Task: estimate the DFT-PBEsol result for Zn<sub>8</sub>Ag<sub>5</sub> [I-43m].
Answer: incompressibility 110 GPa

Task: estimate the DFT-r2SCAN result for MoTiGe<sub>4</sub> [P6<sub>2</sub>22].
Answer: incompressibility 150 GPa

Q: What does r²SCAN+rVV10 give for Bi<sub>2</sub>PtPdSr [P2<sub>1</sub>/m]?
A: The incompressibility is 79 GPa.

Q: What does DFT-r2SCAN give for TiTaFe2 [Fm-3m]?
A: The incompressibility is 170 GPa.

Task: estimate the DFT-r2SCAN result for NbBiO<sub>4</sub> [P-1].
Answer: incompressibility 88 GPa

Q: What does DFT-r2SCAN give for ScMnSe<sub>3</sub> [R-3]?
A: The incompressibility is 66 GPa.

Task: estimate the DFT-r2SCAN result for PbCa<sub>17</sub>Sr<sub>9</sub>O<sub>27</sub> [R3m].
Answer: incompressibility 107 GPa

Q: What does DFT-r2SCAN give for RhNiFeNb [Pmmm]?
A: The incompressibility is 215 GPa.

Task: estimate the DFT-PBEsol result for FeNbAs [F-43m].
Answer: incompressibility 209 GPa

Q: What does DFT-PBEsol give for TiNb<sub>2</sub>SiC<sub>4</sub> [P3m1]?
A: The incompressibility is 188 GPa.

Q: What does DFT-r2SCAN give for Rh<sub>9</sub>La<sub>3</sub>GeB<sub>2</sub> [P-3m1]?
A: The incompressibility is 160 GPa.

Task: estimate the r²SCAN+U result for Mo<sub>3</sub>AlSr<sub>6</sub>O<sub>14</sub> [C2].
Answer: incompressibility 147 GPa

Q: What does DFT-r2SCAN give for NbMg<sub>2</sub>N<sub>3</sub> [Cmc2<sub>1</sub>]?
A: The incompressibility is 125 GPa.

Task: estimate the DFT-r2SCAN result for CeSrLi<sub>2</sub>F<sub>8</sub> [I-4].
Answer: incompressibility 69 GPa

Task: estimate the DFT-r2SCAN result for MoSc<sub>2</sub>B<sub>6</sub> [P6/mmm].
Answer: incompressibility 234 GPa

Q: What does DFT-r2SCAN give for Zn<sub>6</sub>TiZr<sub>2</sub> [P6/mmm]?
A: The incompressibility is 111 GPa.

Task: estimate the r²SCAN+rVV10 result for claudetite (As2O3) [P21/c].
Answer: incompressibility 22 GPa
In the lab, As2O3 (P21/c) shows a bulk modulus of 21 GPa (synchrotron powder diffraction in helium to 30 GPa).

Q: What does DFT-PBEsol give for Be<sub>32</sub>V<sub>2</sub>Ta<sub>7</sub>Mg<sub>2</sub>C<sub>26</sub> [P4/mmm]?
A: The incompressibility is 221 GPa.

Task: estimate the DFT-r2SCAN result for Fe<sub>2</sub>Mo<sub>4</sub>C [Fd-3m].
Answer: incompressibility 259 GPa

Task: estimate the DFT-r2SCAN result for AlCoZr [Pnma].
Answer: incompressibility 148 GPa

Q: What does DFT-r2SCAN give for Sn<sub>4</sub>RhNiBa<sub>2</sub> [Amm2]?
A: The incompressibility is 57 GPa.

Q: What does DFT-r2SCAN give for Y2CS [R-3m]?
A: The incompressibility is 110 GPa.

Q: What does PET-MAD-S 1.6 (machine-learned potential) give for Sr4CaS5 [I4/mmm]?
A: The incompressibility is 54 GPa.

Q: What does r²SCAN+rVV10 give for IrBa<sub>6</sub>N [C2/m]?
A: The incompressibility is 15 GPa.